Q: What does r2SCAN give for Ba₄LaSn₃O₁₂ (Im3̄m)?
A: The total spin magnetic moment with spin-orbit coupling is 1.00 μB per formula unit.

Q: What does r2SCAN give for Mg₃Pd₂Au₂ (C2/m)?
A: The elastic stiffness constant C46 is 6.6 GPa.

Task: estimate the r2SCAN + spin-orbit coupling result for p-type transport in YMoN₃ (P2₁/m).
Answer: S (300 K, doping 1e+18 cm⁻³) 611 μV/K, S (300 K, doping 1e+19 cm⁻³) 414 μV/K, S (300 K, doping 1e+20 cm⁻³) 228 μV/K and S (300 K, doping 1e+21 cm⁻³) 94 μV/K

Task: estimate the r2SCAN result for Pd₅PtIn₂ (Pbam).
Answer: electronic density of states at the Fermi level N(EF) 0.75 per eV per atom

Task: estimate the r2SCAN+U result for V₂WO₇ (Cm).
Answer: enthalpy of formation -2.32 eV per atom

Q: What does r2SCAN give for Co₅Ni₄Pt₄ (I4/m)?
A: The calculated bandgap is 0.00 eV.

Q: What does r2SCAN+rVV10 give for P6/mmm NdGa2(10-11) on P63/mmc Ru(10-10)?
A: The work of separation is 3.60 J m-2, the minimum distance across the interface d_min is 2.52 angstrom and the work function difference (film minus the substrate) is -0.981 eV.

Q: What does HSE06 give for Ca₃AlSb₃ (Pnma)?
A: The calculated lowest direct bandgap is 0.77 eV.
In experiments on it, the band gap is 0.65 eV.

Task: estimate the HSE06 result for a Mg dopant on a Ga site adjacent to a Zn dopant on a Ga site in ZB gallium monoarsenide.
Answer: binding energy (Mg(Ga)⁻¹ + Zn(Ga)⁻¹ → (Mg(Ga)–Zn(Ga))⁻², > 0 is attractive) -0.29 eV

Task: estimate the HSE06 result for a disordered solid solution of WO₀.₁₂₈S₁.₈₇₂ (R3m).
Answer: calculated bandgap 1.66 eV

Task: estimate the G0W0+BSE result for Ca₅Bi₂O₂ (P4/mmm) (+1.2% (001) biaxial strain).
Answer: median optical transition energy 4.428 eV

Q: What does HSE06 + spin-orbit coupling give for electrons in AuAsO3 (C2/m)?
A: The S (900 K, doping 1e+18 cm⁻³) is -109 μV/K, the S (900 K, doping 1e+19 cm⁻³) is -184 μV/K and the S (900 K, doping 1e+20 cm⁻³) is -147 μV/K.

Task: estimate the r2SCAN+U+rVV10 result for CuPdSi2O6 (Pmma).
Answer: volume per atom 11.7 Å³/atom

Q: What does r2SCAN give for C15 TiCo₂ (Fd3̄m) (remark: doubtful)?
A: The volume per atom is 12.4 Å³/atom.
When it is measured, the volume is 12.55 Å³/atom (diffraction).

Q: What does r2SCAN give for the (102) surface of Zn4O3S (I-42m) (ending in Zn over Zn2O3S, from the bulk band edges)?
A: The surface EA is 4.91 eV.

Q: What does HSE06 give for Be substituting for Ge or Si at the Si₀.₅Ge₀.₅/Si(111) heterointerface (1.95×10¹⁴ cm⁻²) (remark: the alloy is an ordered stand-in)?
A: The E_seg (from bulk Si) is -0.65 eV, the interface segregation energy with respect to a bulk-like site in Si₀.₅Ge₀.₅ is 0.06 eV and the partition energy in Si₀.₅Ge₀.₅ relative to Si is -0.71 eV.

Q: What does r2SCAN give for GaAl₃N₄ (P4̄m2) (+2% (100) biaxial strain) (remark: doubtful: the pseudopotential, basis or grid may have caused an error)?
A: The lowest zone-center optical phonon frequency (negative if imaginary) is 182.7 1/cm.

Task: estimate the r2SCAN result for Ca4Rh (I41/amd).
Answer: spectral width of the indefinite-permittivity range 0.00 eV and interband ε2 averaged over 800–2500 nm 35

Task: estimate the r2SCAN + spin-orbit coupling result for electron carriers in CaAl₂SiO₆ (Cc).
Answer: S (900 K, doping 1e+18 cm⁻³) -534 μV/K, S (900 K, doping 1e+19 cm⁻³) -337 μV/K and S (900 K, doping 1e+20 cm⁻³) -156 μV/K

Task: estimate the HSE06 result for GdY₁₅O₂₄ (C2).
Answer: calculated lowest direct bandgap 5.62 eV

Task: estimate the r2SCAN result for Rb₃AgHg₂F₉ (P3̄m1).
Answer: Ag-site Vzz 0.23 ×10²¹ V/m² and asymmetry parameter η of the Ag EFG tensor 0.00

Q: What does r2SCAN give for Sc6GaSi2 (P-62m)?
A: The max. atomic moment is 0.52 Bohr magnetons, the spontaneous magnetization is 0.31 T, the absolute spin polarisation at the Fermi level is 94 % and the E(lowest non-FM order) − E(FM) is 39 meV per magnetic atom.

Q: What does r2SCAN+rVV10 give for YIr₂ (110) grown on TbHg (110), lattice match 2?
A: The work of separation is 3.57 J m-2, the minimum distance across the interface d_min is 2.69 angstrom and the work function difference (film minus the substrate) is 0.841 eV.

Q: What does r2SCAN with HSE06 band edges give for the Co/BeTe (110) interface (remark: this method failed a lab check: a barrier's change between two contacts on one III–V crystal; this method failed a lab check: a barrier's change between two nitrides or other such compounds on Si or Ge)?
A: The electron injection barrier is 1.61 eV and the hole injection barrier is 0.797 eV.

Task: estimate the r2SCAN result for BaMgRhSi (P4/nmm).
Answer: Ba 5d PDOS at EF (states/eV/Ba atom) 0.53, Rh 4d PDOS at EF (states/eV/Rh atom) 0.15 and Si 3p PDOS at EF (states/eV/Si atom) 0.17

Task: estimate the HSE06 result for C₁₅H₉NO₄ (P1̄).
Answer: calculated bandgap 2.32 eV

Task: estimate the r2SCAN result for Hf₃Ru₂Au (P4/mmm).
Answer: B0 186 GPa

Task: estimate the Boltzmann equation in r2SCAN+rVV10 result for ErTeI (Pmmn).
Answer: Wigner coherence term as a fraction of the total lattice thermal conductivity at 300 K (r2SCAN, Boltzmann transport) 1.70 %, max-to-min anisotropy ratio of the phonon thermal conductivity at 300 K from r²SCAN BTE calculations 7.72, minimum principal component of κph(300 K) from the BTE at the r²SCAN level 0.57 W/(m K), mean phonon Γ/ω at 300 K (r2SCAN BTE) 1.55 % and average lattice thermal conductivity at 300 K (r2SCAN+rVV10) 3.02 W/(m K)

Task: estimate the r2SCAN result for Sc₅Ir₄In (P4/mmm).
Answer: B0 130 GPa

Task: estimate the r2SCAN+rVV10 result for BiAsTeSe2 (R3m).
Answer: energy cost of exfoliation per unit area (ΔE_exf) 21.4 meV/Å², exfoliation energy 61 meV atom⁻¹, electrostatic potential step across the monolayer 0.63 eV and out-of-plane distance between a layer's outermost nuclei 6.83 angstrom

Task: estimate the r2SCAN result for KAl5S8 (C2/m).
Answer: effective mass of holes at 2° to the c-axis 0.70 mₑ, m*h,b 2.7 mₑ and m* of holes at 2° from the normal to (100) 4.4 mₑ

Q: What does r2SCAN give for LiAg3Cl6 (Cmmm)?
A: The solar absorptance of an opaque sample is 73 %, the visible light transmission (VLT) through a 10 nm film is 83 %, the spectral width of the indefinite-permittivity range is 0.60 eV and the interband ε2 averaged over 800–2500 nm is 11.